Calculated properties

At the r2SCAN level, the LaCo5 (011) surface (space group Imma) (top layer a half layer of Co, then La) shows an outer atoms move out from slab middle (Co) of -0.32 Å.
According to r²SCAN+rVV10 shifted to the HSE06 gap, ZnAl4S7 (space group Pmn21) has an onset of direct absorption at 1 per μm of 4.49 eV, a computed onset above band gap of 0.31 eV, an onset of direct absorption at 10 per μm of 4.79 eV, a direct absorption at 589 nm of 0.00 per μm and an efficiency of an ideal solar cell 0.5 μm thick by direct absorption of 0.0 %.
According to r2SCAN, Ca2Ni15Al2 (space group R-3m) has a field gradient Vzz (Ca) of 2.12 ×10²¹ V/m², a field gradient's asymmetry (Ca) of 0.00, a quadrupole coupling size (Ca) of 2.09 MHz, a highest NQR line (Ca) of 0.448 MHz, a field gradient Vzz (Al) of 1.35 ×10²¹ V/m² and a field gradient's asymmetry (Al) of 0.00.
At the r2SCAN level, Zn3TeS2 (space group Cc) shows a highest phonon frequency of 330 cm-1, a highest longitudinal phonon frequency at gamma of 330 cm-1, a mean phonon frequency of 181 cm-1, a Debye temperature of the mean phonon frequency of 346 K, a widest phonon gap of 57 cm-1 and a zero point energy of 33.6 meV/atom.
At the PBEsol level, SrCaPb (space group Pnma) (strained +1.2% in shear between [010] and [001]) (remark: doubtful: the gap is so narrow that the bands may be inverted) shows a mean electron effective mass of 0.14 electron masses.
According to revPBE, ThOS (thorium oxysulfide) (space group P4/nmm) has a computed band gap of 1.21 eV. Measurements on it find a band gap of 2.22 eV (single crystal, single-crystal optical absorption).
At the HSE06 level, Co2Cu2Ni (space group P1) shows a computed band gap of 0.00 eV.
According to r²SCAN shifted to the HSE06 gap, Sr3Fe3N5 (space group P-1) has a refractive index at long wavelengths of 2.78, an electronic permittivity of 7.75, a refractive index at 589 nm of 3.38, a birefringence at long wavelengths of 0.215, a birefringence at 589 nm of 0.452 and an onset of direct absorption at 1 per μm of 2.12 eV.
At the r²SCAN-L level, V4FeZn (space group P4/mmm) shows a density of states within about 0.2 eV of the Fermi level of 0.924 states/eV per atom and a largest spin moment on one atom of 1.253 μB.
At the r2SCAN level, LaPt2As2 (space group I4/mmm) shows a computed band gap with spin-orbit coupling of 0.00 eV.
At the r²SCAN with HSE06 band edges level, Sr vacancy in SrHfO3 (space group Pnma) shows an emission width at 300 K (electron capture at charge -1) of 0.68 eV.
At the r2SCAN level, AgSn2InTe4 (space group P2/m) (under biaxial strain of +3% in the (100) plane) shows a density of states within about 0.2 eV of the Fermi level of 0.365 states/eV per atom, an energy relative to the unstrained cell of 9.877 meV/atom and a mean in-plane stress, positive in tension of 1.810 GPa.
According to HSE06 with spin–orbit coupling, BaCaTe4 (space group P4/nbm) has a undoped conductivity over relaxation time (600 K) of 0.0045 ×10¹⁸ per Ω m s and a undoped conductivity over relaxation time (900 K) of 0.11 ×10¹⁸ per Ω m s.
At the r2SCAN level, SrSnV2O8 (space group C2/c) shows a mean electron effective mass of 3.10 electron masses.
At the r²SCAN+rVV10 level, HgBi2 (space group P-3m1) shows an elastic constant (C11) of 54.4 GPa, an elastic constant (C12) of 12.3 GPa, an elastic constant (C13) of 23.1 GPa, an elastic constant (C33) of 27.7 GPa, an elastic constant (C44) of 16.2 GPa and an elastic constant (C14) of -11.7 GPa.
At the r2SCAN level, Er2FeGa8 (space group P4/mmm) shows a bulk modulus of 82 GPa.
At the BEEF-vdW level, cerussite (PbCO3) (space group Pnma) shows a lattice constant a of 6.367 Å, a lattice constant b of 5.277 Å and a lattice constant c of 8.582 Å. In experiments on PbCO3 (Pnma), a = 6.147, b = 5.183, c = 8.499 Å (diffraction, on the paper's own axes).
At the r2SCAN level, beta-pyrochlore RbOs2O6 shows a net magnetic moment of 0.00 μB per atom.
According to r²SCAN+rVV10, monoclinic Ga2O3(100) on a NiO(100) substrate has a work of separation of 2.15 J/m², a shortest distance across of 2.02 Å and an interface dipole of 0.449 eV.
According to r²SCAN+rVV10, Mg2Al2Te2S3 (space group P-3m1) (remark: without LO-TO splitting) has a highest zone-center phonon frequency of 570 cm⁻¹.
At the r2SCAN level, Er3BeCrS7 (space group P6_3) shows a volume of 19.5 Å³ per atom.
According to r²SCAN+rVV10, NaIn2NpBr6 (space group R3) has an effective density of valence states at 300 K of 7.4e+20 per cm³, a distance to the next valence band of its spin of 0.11 eV and a distance to the valence top of the other spin of 1.09 eV.
According to r2SCAN, the (10-2) surface of YNb3O9 (space group P21/m) has a surface energy of 0.86 J/m².
At the r²SCAN+rVV10 level, C13H13ClCuN2O3 (space group P-1) shows an other spins edge below the valence band top of 0.12 eV and an other spins edge above the conduction band bottom of 0.52 eV.
At the HSE06 level, the AlCr3VS8 (12-32) surface (space group R3m) (top layer S, then CrS (out of Cr2S3), VS2 (out of CrVS4) and Al, from the bulk band edges) shows a surface ionization energy of 6.66 eV.
At the r²SCAN+rVV10 level, Nb3Si2(111) on a Sm2O2S(01-11) substrate (remark: this method failed a lab check: work of separation) shows a work of separation of 1.53 J/m².
At the HSE06 level, a Sr_{K} center (next to 3 Bi and 6 K) in RbK2Bi (space group P-6m2) (1 of 12 replaced) (remark: doubtful: the moment doesn't fit the electron count, so bands are partly filled on this k-mesh) shows a computed gap between filled and empty levels of 0.000 eV, a net spin moment of the cell of 0.750 μB and a largest spin moment on one atom of 0.080 μB.
At the HSE06 level, Mn4Nb2O9 (space group P-3c1) (remark: without scattering by spins) shows a lattice thermal conductivity along a at 300 K by the Boltzmann equation in HSE06 of 3.51 W/(m K), a lattice thermal conductivity along b at 300 K by the Boltzmann equation in HSE06 of 3.51 W/(m K), a lattice thermal conductivity along c at 300 K by the Boltzmann equation in HSE06 of 4.39 W/(m K), a mean lattice thermal conductivity with one isotope of each element at 300 K by the Boltzmann equation in HSE06 of 3.81 W/(m K) and a lattice thermal conductivity in its best direction at 300 K by the Boltzmann equation in HSE06 of 4.39 W/(m K).
At the PBEsol level, Sn2PbCdTe4 (space group Cmmm) shows a density of 7.310 g/cm³, a mean distance to the nearest neighbour of 3.073 Å, a lattice constant a of 8.805 Å, a lattice constant b of 12.48 Å, a lattice constant c of 4.412 Å and a mean distance from Pb to its 6 nearest neighbours of 3.209 Å.
According to r²SCAN with HSE06 band edges, the interface between FeW and a-HfO2 (remark: a learned potential made the glass; doubtful) has a hole barrier of 3.96 eV.
According to AM05+U, Fr2CuAgO4 (space group Amm2) has a computed band gap of 1.25 eV.
At the r2SCAN level, Bi2CuO4 (copper bismuthate) (space group P4/ncc) shows an electron density of states mass of 7.9 m_e, an effective density of conduction states at 300 K of 5.5e+20 per cm³, a distance to the next conduction band of its spin of 0.00 eV, a hole mass of 3.5 m_e, a hole density of states mass of 4.6 m_e and an effective density of valence states at 300 K of 2.5e+20 per cm³.